Computed values

GW (G0W0@PBE) gives hexagonal As1 Na1 Sn1 (space group P6$_3$mc, No. 186) a calculated smallest direct gap of 0.945 eV. As measured, it has a smallest direct gap of 0.76 eV (powder, diffuse reflectance).
HSE06@PBE gives CuAu-ordered Ga$_{0.5}$Al$_{0.5}$N (space group P-4m2, No. 115) a calculated smallest direct gap of 4.171 eV.
HSE06@PBE predicts that NaCl-type SrS (ε$_{biax}$ = +1.5% in the (001) plane, all other strains zero) has a calculated smallest direct gap of 4.034 eV. When unstrained SrS (NaCl structure, Fm-3m) is measured, the smallest direct gap is 4.83 eV (2 K, at X).
PBE gives rock-salt LiF (ε$_{biax}$ = -0.5% in the (111) plane) a calculated smallest direct gap of 8.627 eV. When unstrained LiF (Fm-3m) is measured, the band gap is 13.6 eV (direct).
PBE0@PBE predicts that rhombohedral Al1 In1 O3 (space group R3, No. 146) has a calculated smallest direct gap of 4.940 eV.
LDA gives antifluorite Mg$_2$Ge (under 1.5 GPa) (remark: doubtful: the gap is so narrow that the bands may be crossed or inverted) a calculated smallest direct gap of 1.135 eV. In the lab, Mg2Ge (Fm-3m) at ambient pressure shows a smallest direct gap of 1.64 eV.
PBEsol predicts that orthorhombic ordered Hf$_{0.25}$Ti$_{0.75}$O$_2$ (space group Cmmm, No. 65) has a calculated smallest direct gap of 2.041 eV.
HSE06@PBE predicts that AlBN2 (space group P-4m2) (+2% biaxial strain in the (110) plane, other dimensions held) has a calculated smallest direct gap of 4.425 eV.
B3LYP gives zinc-blende InP (space group F-43m, No. 216) (under 2 GPa) a calculated smallest direct gap of 1.932 eV. In experiments on InP (sphalerite, F-43m) at ambient pressure, the band gap is 1.35 eV (at Γ).
PBE+D3 predicts that the (010) surface of GeSiO4 (space group Pc) (10.2 Å film) has a calculated smallest direct gap of 3.374 eV.
PBE gives zinc-blende GaSb (space group F-43m) (-3.6% biaxial strain in the (001) plane, other dimensions held) (remark: doubtful: the gap is so narrow that the bands may be crossed or inverted) a calculated smallest direct gap of 0.127 eV. In experiments on unstrained GaSb (F-43m), the band gap is 0.67 eV (298 K).
PBEsol gives fluorite-type SrCl$_2$ a calculated smallest direct gap of 5.349 eV. Experimentally, it has a band gap of 7.5 eV.
HSE06@PBE gives zinc-blende GaP (space group F-43m, No. 216) a calculated smallest direct gap of 2.793 eV. When it is measured, the smallest direct gap is 2.88 eV (0 K).
PBEsol predicts that zinc-blende BP (space group F-43m, No. 216) has a calculated smallest direct gap of 3.379 eV. In experiments on BP (F-43m), the smallest direct gap is 4.25 eV (film, photo- and electroreflectance).
PBE0@PBE gives trigonal C6 Pb1 Si5 (space group P3m1, No. 156) a calculated smallest direct gap of 2.667 eV.
PBE+D3 predicts that a sheet of BeSiCS (two layers, parallel, S over Be) (remark: doubtful: the gap is so narrow that the bands may be crossed or inverted) has a calculated smallest direct gap of 1.463 eV.
PBE predicts that the antifluorite Li$_2$Te (111) surface (11.2 Å slab) has a calculated smallest direct gap of 3.160 eV.
GW (G0W0@LDA) gives trigonal Al3 As2 Sb1 (space group P3m1, No. 156) a calculated smallest direct gap of 1.174 eV.
GW (G0W0@PBE) gives rhombohedral C2 Hf1 Si1 (space group R3m, No. 160) (ε$_{biax}$ = +2.4% in the (0001) plane) a calculated smallest direct gap of 1.856 eV.
HSE06@PBE predicts that zinc-blende AlP (space group F-43m, No. 216) (ε$_{biax}$ = +3% in the (001) plane) has a calculated smallest direct gap of 3.697 eV. In experiments on unstrained AlP (zincblende, F-43m), the smallest direct gap is 3.63 eV (4 K, optical).
PBEsol gives half-Heusler TaCoSn a calculated smallest direct gap of 1.482 eV.
LAK predicts that SrZn2Sb2 (space group P-3m1) (remark: doubtful: the gap is so narrow that the bands may be crossed or inverted) has a calculated smallest direct gap of 0.102 eV. In the lab, it shows a band gap of 0.27 eV (polycrystal, thermal gap from the Seebeck maximum).
PBE predicts that B3 AlAs has a calculated smallest direct gap of 1.965 eV. When AlAs (F-43m) is measured, the smallest direct gap is 3.0 eV (zincblende).
HSE06@PBE gives monoclinic Ca1 Hf1 Rb2 Se4 (space group C2/m, No. 12) a calculated smallest direct gap of 2.028 eV.